Computed values

hexagonal NaAlH4 in P-6
functional: r2SCAN
density: 1.10 g/cm³
energy above competing phases: 42 meV/atom
cohesive energy: 2.50 eV/atom
experiment: NaAlH4 (phase not stated): density 1.28 g/cm³ (experimental density, tetragonal)

tetragonal Ba3FeOsO7 in I4mm, transition: Néel
functional: r²SCAN linear response, Monte Carlo
Néel temperature by linear response: 429 K

orthorhombic CuBeGeO4 in Pccm
functional: r2SCAN
density: 4.70 g/cm³
cohesive energy: 5.03 eV/atom

ScRh3B in Pm-3m
functional: PBEsol
logarithmic mean energy of the phonons that couple: 17.6 meV
product of λ and the phonons' mean square energy: 181 meV²

monoclinic LaLuAl2O6 in Pm
functional: HSE06@PBE
calculated band gap: 3.85 eV

orthorhombic In2AlP3 in Imm2
functional: LDA
volume: 23.0 Å³/atom

monoclinic NbSSe in Pm, nanosheet, 2 layers
functional: PBE+D3(BJ)
cleavage energy: 0.60 J/m2

tetragonal TaHgPbBi in P4/nmm
functional: PBEsol with the coupling to phonons
Sommerfeld coefficient γ: 9.90 mJ/(mol K²)

dhcp Al in P63/mmc
functional: SCAN
density of states within about 0.2 eV of the Fermi level: 0.389 states/eV per atom
mean Fermi velocity: 13.20 10⁵ m/s

trigonal La2O2Cl in P-3m1
functional: r²SCAN+rVV10
density: 5.58 g/cm³
energy above competing phases: 72 meV/atom
cohesive energy: 6.42 eV/atom
states at Fermi level: 0.10 per eV per atom

tetragonal BaRhSn2Sb in I4mm, wavelength: 633, thickness: 10
functional: PBEsol, from the optical spectrum
plasma energy of the free electrons: 3.32 eV

fluorite CdF2, at 9 GPa
functional: WC
volume: 12.2 Å³/atom
experiment: CdF2 (Fm-3m) at ambient pressure: volume 13.03 Å³/atom (diffraction)